Task: estimate the DFT (PBEsol) result for CaZn5 (space group P6/mmm, No. 191).
Answer: density 6.054 g/cm³, mean distance to the nearest neighbour 2.656 Å, lattice constant a 5.295 Å, lattice constant c 4.146 Å and mean distance from the Ca site to its 18 nearest neighbours 3.261 Å
Measurements on CaZn5 (P6/mmm) find a = 5.405, c = 4.183 Å.

Task: estimate the r2SCAN+rVV10 result for Ni5Zr3Te6 (space group P3, No. 143).
Answer: density 7.23 g/cm³ and cohesive energy 4.76 eV/atom

Task: estimate the r2SCAN meta-GGA result for FeCoSi4 (space group P4/mmm, No. 123).
Answer: density 4.97 g/cm³, energy above competing phases 107 meV/atom, cohesive energy 4.91 eV/atom and states at Fermi level 0.57 per eV per atom

Q: What does r2SCAN meta-GGA give for AgF2 (space group C2/c, No. 15)?
A: The density is 5.24 g/cm³, the energy above competing phases is 54 meV/atom and the cohesive energy is 2.82 eV/atom.
Measurements on AgF2 (Pbca) find a density of 5.942 g/cm³ (293 K).

Q: What does r2SCAN meta-GGA give for BiN (space group Fm-3m, No. 225)?
A: The density is 11.00 g/cm³ and the states at Fermi level is 0.019 per eV per atom.

Q: What does r2SCAN meta-GGA give for Sr2GaSbO6 (space group I4/m, No. 87)?
A: The density is 6.30 g/cm³, the energy above competing phases is -13 meV/atom and the cohesive energy is 5.07 eV/atom.
Experiment gives it a density of 6.22 g/cm³ (tetragonal).

Task: estimate the HSE06 hybrid DFT result for LuBiO (space group P4/nmm, No. 129).
Answer: density 10.11 g/cm³ and energy above competing phases 168 meV/atom

Q: What does r2SCAN+U give for NiPtRh2O6 (space group R3, No. 146)?
A: The density is 8.73 g/cm³.

Q: What does r2SCAN+U give for NaCo5O6 (space group P1, No. 1)?
A: The density is 4.67 g/cm³ and the energy above competing phases is 53 meV/atom.

Task: estimate the r2SCAN meta-GGA result for PtPb4 (space group P4/nbm).
Answer: density 12.33 g/cm³, energy above competing phases -34 meV/atom, cohesive energy 3.56 eV/atom and states at Fermi level 0.47 per eV per atom

Task: estimate the r2SCAN meta-GGA result for SrP (space group Immm).
Answer: density 3.27 g/cm³, energy above competing phases 64 meV/atom and cohesive energy 3.78 eV/atom

Task: estimate the r2SCAN+rVV10 result for Cs2Cd3Se4 (space group Ibam, No. 72).
Answer: density 5.31 g/cm³, energy above competing phases -49 meV/atom and cohesive energy 2.87 eV/atom

Task: estimate the optB86b-vdW result for SnI2Cl6 (space group I4/m, No. 87).
Answer: density 3.37 g/cm³ and energy above competing phases 60 meV/atom

Task: estimate the r2SCAN meta-GGA result for ScP2 (space group P6/mmm, No. 191).
Answer: density 3.552 g/cm³, mean distance to the nearest neighbour 2.534 Å, lattice constant a 4.050 Å, lattice constant c 3.519 Å and mean distance from the P site to its 3 nearest neighbours 2.338 Å

Task: estimate the r2SCAN meta-GGA result for Li3In (space group Fm-3m, No. 225).
Answer: density 3.06 g/cm³, energy above competing phases 10 meV/atom, cohesive energy 2.07 eV/atom and states at Fermi level 0.37 per eV per atom

Task: estimate the r2SCAN+U+rVV10 result for MnFe2O2F4 (space group Pnnm, No. 58).
Answer: density 4.40 g/cm³ and energy above competing phases 17 meV/atom

Q: What does r2SCAN+rVV10 give for Ti2N2BrF (space group P21/m, No. 11)?
A: The density is 3.95 g/cm³ and the cohesive energy is 5.71 eV/atom.

Q: What does r2SCAN meta-GGA give for LiO3 (space group Cmcm)?
A: The density is 2.36 g/cm³, the energy above competing phases is 156 meV/atom and the cohesive energy is 3.15 eV/atom.

Task: estimate the r2SCAN+rVV10 result for orthorhombic BaI2 (space group Pnma).
Answer: density 5.19 g/cm³, energy above competing phases -304 meV/atom and cohesive energy 3.81 eV/atom
When it is measured, the density is 5.15 g/cm³ (printed as specific gravity) and the cohesive energy is 3.55 eV per atom (heats of formation).

Task: estimate the r2SCAN meta-GGA result for LiCuTe (space group P4/nmm, No. 129).
Answer: density 5.73 g/cm³ and cohesive energy 3.18 eV/atom

Q: What does DFT (PBEsol) give for B2PN (space group Pmc21, No. 26)?
A: The density is 3.223 g/cm³, the mean distance to the nearest neighbour is 1.690 Å, the mean distance from N to its 4 nearest neighbours is 1.641 Å and the mean distance from P to its 4 nearest neighbours is 1.923 Å.

Task: estimate the r2SCAN meta-GGA result for KIr2SiB (space group I4mm, No. 107).
Answer: density 7.81 g/cm³, cohesive energy 5.63 eV/atom and states at Fermi level 0.03 per eV per atom

Q: What does DFT (PBE) give for TiV3 (space group Fm-3m, No. 225)?
A: The density is 5.82 g/cm³, the energy above competing phases is 74 meV/atom, the cohesive energy is 5.28 eV/atom and the states at Fermi level is 2.02 per eV per atom.

Q: What does r2SCAN meta-GGA give for MnRuAs (space group Pnma, No. 62)?
A: The density is 8.52 g/cm³.

Q: What does r2SCAN meta-GGA give for Lu2O2Se (space group P-3m1, No. 164)?
A: The density is 9.45 g/cm³, the energy above competing phases is -75 meV/atom and the cohesive energy is 6.72 eV/atom.

Q: What does DFT (PBEsol) give for TiV4C4 (space group I4/m, No. 87)?
A: The density is 5.59 g/cm³ and the states at Fermi level is 0.58 per eV per atom.

Q: What does DFT (PBEsol) give for BaPtBi (space group P63/mmc)?
A: The density is 9.86 g/cm³ and the states at Fermi level is 1.20 per eV per atom.

Task: estimate the DFT-LDA result for Nb2InC MAX phase (space group P63/mmc, No. 194).
Answer: density 8.56 g/cm³ and states at Fermi level 0.43 per eV per atom
As measured, it has a density of 8.3 g/cm³.

Q: What does DFT (PBEsol) give for Cu3Rh (space group Pm-3m)?
A: The density is 10.15 g/cm³, the mean distance to the nearest neighbour is 2.570 Å, the lattice constant a is 3.635 Å, the mean distance from Rh to its 12 nearest neighbours is 2.570 Å and the mean distance from Cu to its 12 nearest neighbours is 2.570 Å.

Q: What does r2SCAN+rVV10 give for MgGe14MoO32 (space group Cmmm, No. 65)?
A: The density is 6.04 g/cm³, the energy above competing phases is 25 meV/atom and the cohesive energy is 5.20 eV/atom.

Task: estimate the r2SCAN+U+rVV10 result for MnWBr4 (space group C2, No. 5).
Answer: density 5.26 g/cm³ and energy above competing phases 222 meV/atom

Q: What does r2SCAN meta-GGA give for Mg2MnRh (space group Fm-3m, No. 225)?
A: The density is 5.39 g/cm³, the energy above competing phases is 61 meV/atom, the cohesive energy is 3.30 eV/atom and the states at Fermi level is 0.30 per eV per atom.